Simulation summary

LaMgPt₂ [#166] by r2SCAN meta-GGA -> volume per atom 21.6 Å^3/atom
tetragonal lanthanum vanadate [#141], +2% uniaxial strain parallel to [001] by SCAN0 -> calculated electronic band gap 5.48 eV [lab value: unstrained LaVO4 (monoclinic monazite, P21/c): band gap 3.4 eV (powder, 300 K, diffuse reflectance)]